Formula; Space group; System; Functional; Remark; Result; measured
SrGa2Se4; Cccm, orthorhombic; -; r2SCAN+rVV10 shifted to the HSE06 gap; -; "direct optical absorption onset E_onset at 1 μm⁻¹ 3.68 eV; calculated absorption onset relative to the band gap 0.90 eV; direct optical absorption onset E_onset at 10 μm⁻¹ 3.90 eV; absorption coefficient at 589 nm from direct transitions 0.00 per μm; ideal solar cell efficiency for a 0.5 μm thick absorber with direct absorption only 0.5 %"; -
P6322 BaAl2O4(0001) on Pnma ScAlO3(110); -; -; r2SCAN+rVV10; -; "separation work 2.65 J/m^2; smallest cross-interface atomic separation 1.73 Å; interface dipole -0.821 eV"; -
FeSbO4; Cmmm; -; r2SCAN+U; -; volume 11.1 Å³/atom; -
Hf2ZrO(130) surface; Cmmm, orthorhombic; -; r2SCAN; -; surface energy per unit area 1.97 J/m^2; -
RbAmO2(CO3); P6_3/mmc, hexagonal; -; r2SCAN; -; volume 15.1 Å³/atom; volume 14.84 Å³/atom (diffraction)
La6Au5Sn; Cmmm, orthorhombic; -; r2SCAN; -; "reflectance at 450 nm 50 %; reflectance at 550 nm 57 %; reflectance at 633 nm 61 %; reflectance at 650 nm 61 %"; -
CsNpSn2Br8; P-1, triclinic; -; r2SCAN+rVV10; -; magnetisation μ_0M 0.11 T; -
Sc2Rh5B4; Fmmm; -; r2SCAN; -; "ħω_p (intraband, unscreened) 3.26 eV; minimum unscreened ħω_p over polarizations 2.69 eV; lowest plasmon frequency 13.59 eV; −ε′/ε″ (633 nm) 0.03; percentage of solar radiation absorbed by an opaque slab 45 %; visible light transmission (VLT) through a 10 nm film 24 %"; -
Li4AlRuO6; C2, monoclinic; -; HSE06; -; calculated min. direct gap 2.91 eV; -
ordered Sr0.5Ca0.5AuIn2; Amm2, orthorhombic; -; r2SCAN; -; "volume-normalised absorption cross-section of a small spherical particle in water over 400–700 nm 13 μm²/μm³; volume-normalised absorption cross-section of a small spherical particle in water over 700–1350 nm 5.6 μm²/μm³"; -
Nb5Mo4Mn; P4/mmm; -; r2SCAN; -; "shear modulus G 68.2 GPa; Young's modulus 183 GPa; Poisson's ratio 0.34; mass density 9.11 g/cc; bulk modulus of elasticity 191 GPa; universal anisotropy index A^U 0.87"; -
Cu2CoO4; Fd-3m, cubic; -; r2SCAN+U; -; "reflectance at 450 nm 45 %; reflectance at 550 nm 44 %; reflectance at 633 nm 45 %; reflectance at 650 nm 45 %"; -
Ba2NiZn; R3m; -; r2SCAN+rVV10; -; "layer strain upon isolation from the bulk 0.3 %; layer-to-layer distance in the crystal 8.40 Å; distance of closest approach between atoms of different layers 4.85 Å"; -
ErNiGe2; Immm, orthorhombic; -; r2SCAN; -; volume 17.1 Å³/atom; volume 17.06 Å³/atom (293 K, diffraction)
Cd4SiS6; Cc, monoclinic; -; r2SCAN shifted to the HSE06 gap; -; "calculated absorption onset relative to the band gap 0.24 eV; direct optical absorption onset E_onset at 10 μm⁻¹ 4.07 eV; absorption coefficient at 589 nm from direct transitions 0.00 per μm; ideal solar cell efficiency for a 0.5 μm thick absorber with direct absorption only 7.5 %"; -
Cu4SnP10; R3m; -; r2SCAN shifted to the HSE06 gap; -; "long-wavelength index of refraction 3.59; high-frequency dielectric constant 12.9; refractive index at 589 nm 4.46; optical birefringence (λ → ∞) 0.055; birefringence Δn at 589 nm 0.246; direct optical absorption onset E_onset at 1 μm⁻¹ 1.69 eV"; -
HfSn3O8; Pmmm, orthorhombic; temperature: 300; r2SCAN; -; c-axis κ_lat at 300 K from first-principles Boltzmann transport (r²SCAN) 44.30 W m⁻¹ K⁻¹; -
In2AsP(110) with a TiAl overlayer; -; -; r2SCAN with HSE06 band edges; "this method failed a lab check: a barrier's change between two contacts on one III–V crystal; this method failed a lab check: a barrier's change between two nitrides or other such compounds on Si or Ge"; "barrier height Φ_Bn -0.16 eV; barrier height Φ_Bp 0.91 eV"; -
InTa3O9; P2_1/m, monoclinic; Zr substitutional on In (ZrIn); the study of a defect in HSE06 (with r2SCAN's lattice and size correction); -; "donor ionisation energy E_C − E_D calculated with HSE06 0.05 eV; HSE06 trap depth of the deepest defect level, relative to the nearest band edge 0.05 eV"; -
C2/m CuAl(11-2) on R-3m KYS2(10-14); -; -; r2SCAN+rVV10 with HSE06 band edges; this method failed a lab check: a barrier's change between two metals on one substrate; "barrier height Φ_Bn 0.845 eV; barrier height Φ_Bp 2.41 eV"; -
Pu2I3F; C2/m, monoclinic; -; r2SCAN+rVV10; -; "distance to the convex hull 68 meV per atom; atomisation energy per atom 4.03 eV atom⁻¹; mass density 7.00 g/cc; ΔE_f with SOC -1.829 eV atom⁻¹"; -
Na3Np2TcN6; C2/m, monoclinic; -; r2SCAN; -; "calculated min. direct gap 0.13 eV; bandgap calculated with spin–orbit coupling (SOC) 0.00 eV"; -
K3Ag3Sb2; R-3m, rhombohedral; -; PBEsol; -; lowest optical-branch frequency at the BZ center (negative for an imaginary mode) 54.30 cm⁻¹; -
kesterite Cu2ZnGeS4; I-4, tetragonal; ε_biax = +1.5% in the (110) plane; PBEsol; -; lowest optical-branch frequency at the BZ center (negative for an imaginary mode) 80.59 cm⁻¹; -